DFT results

Calculations on trigonal Ba₂CaO₉SrTa₂ [P3̄m1] with r2SCAN yield a formation energy of -3.33 eV/atom.

With r2SCAN, we obtain for hexagonal Al₃Pd₂RhZr₃ [P6̄2m] a shear modulus of 46.4 GPa, a Young's modulus of 126 GPa, a Poisson ratio of 0.36, a density of 7.04 g/cm³, a hydrostatic bulk modulus of 150 GPa and a universal anisotropy index of 2.4.

With r²SCAN+rVV10, we obtain for trigonal In₂Mg₂S₄Se [P3̄m1] a mean Bader charge (Mg) of 1.70 e, a mean Bader charge (In) of 1.31 e, a mean Bader charge (Se) of -1.62 e and a mean Bader charge (S) of -1.10 e.

With r2SCAN, we obtain for tetragonal AsMgPd₄Pt [P4/mmm] a reflectance (450 nm) of 55 %, a reflectance (550 nm) of 60 %, a reflectance (633 nm) of 63 % and a reflectance (650 nm) of 63 %.

With r²SCAN+U, we obtain for triclinic FMnO₄P [P1̄] an electron density of states mass of 3.2 m_e, an effective density of conduction states at 300 K of 1.4e+20 per cm³, a distance to the next conduction band of its spin of 1.23 eV, a distance to the conduction bottom of the other spin of 1.65 eV, a hole mass of 3.6 m_e and a hole density of states mass of 4.1 m_e.

Calculations on P63/mmc Zr(0001) on Fm-3m Pb(111), fit 3 with r²SCAN+rVV10 yield a work of separation of 2.26 J/m², a shortest distance across of 2.99 Å and a contact potential of 0.570 eV.

With r2SCAN, we obtain for monoclinic KMnRbSSe₂ [C2/m] (remark: With all its spins parallel, the crystal lies 31 meV per spin above this order in r2SCAN+rVV10, which is far less than in the model. So its spins don't follow the model, and none of these values can be relied on) a mean field temperature of 524 K, a Curie Weiss temperature of -385 K, a magnon bandwidth of 64 meV, a fastest magnon speed of 35 km/s and a slowest magnon speed of 4.1 km/s.

Calculations on amorphous C-H (26 at.% H, balance C, ρ = 1.792 g/cm³) with r²SCAN+rVV10 (remark: a learned potential made the glass; this method failed its lab check; its conductivities tend to be low) yield a Allen-Feldman thermal conductivity at 300 K of 1.08 W/(m K) and a thermal diffusivity at 300 K of 0.659 mm²/s.

Calculations on CmHBr2 [P63/mmc] with r²SCAN+rVV10 yield an isochoric specific heat at 298 K of 0.190 J/(g K).

With r²SCAN with HSE06 band edges, we obtain for Sn vacancy in Ti2Pt2SnSi [Pm] (site 1b at 0.37 0.5 0.62) (remark: further charges may be stable) a unpaired electrons (charge +2) of 0.00, a unpaired electrons (charge +1) of 1, a unpaired electrons (charge -2) of 2 and a unpaired electrons (charge -3) of 1.

With r²SCAN+U, we obtain for FeInO3 [R-3] an elastic constant (C11) of 325 GPa, an elastic constant (C12) of 164 GPa, an elastic constant (C13) of 129 GPa, an elastic constant (C33) of 270 GPa, an elastic constant (C44) of 74.2 GPa and an elastic constant (C14) of 9.8 GPa.

With r²SCANh, we obtain for rhombohedral In₂P₂Sr [R3̄m] a calculated smallest direct gap of 1.016 eV.

Calculations on tungstenite (tungsten disulphide) [P6₃/mmc] (+1% biaxial strain parallel to (0001)) with DD-r²SCANH yield a calculated band gap of 1.44 eV. When WS2 (layered van der Waals crystal, P63/mmc) is measured, the band gap is 1.4 eV (300 K, ionic liquid-gated ambipolar transistor transfer curves).

With HSE06, we obtain for Hᵢ in monoclinic CdCu₂SSnTe₃ [Cm] a transition level above valence band (+1/0) of 0.71 eV and a transition level below conduction band (+1/0) of 0.02 eV.

Calculations on monoclinic CsFSe₂Th [P2₁/m] with r²SCAN+rVV10 yield an electron mass (along b) of 0.61 m_e and an electron mass (along c) of 1.1 m_e.

With r²SCAN with HSE06 band edges, we obtain for C_O in trigonal AlO₃Si [P3̄1m] a zero phonon line (electron capture at charge 0) of 4.37 eV and a mean phonon energy (electron capture at charge 0) of 71 meV.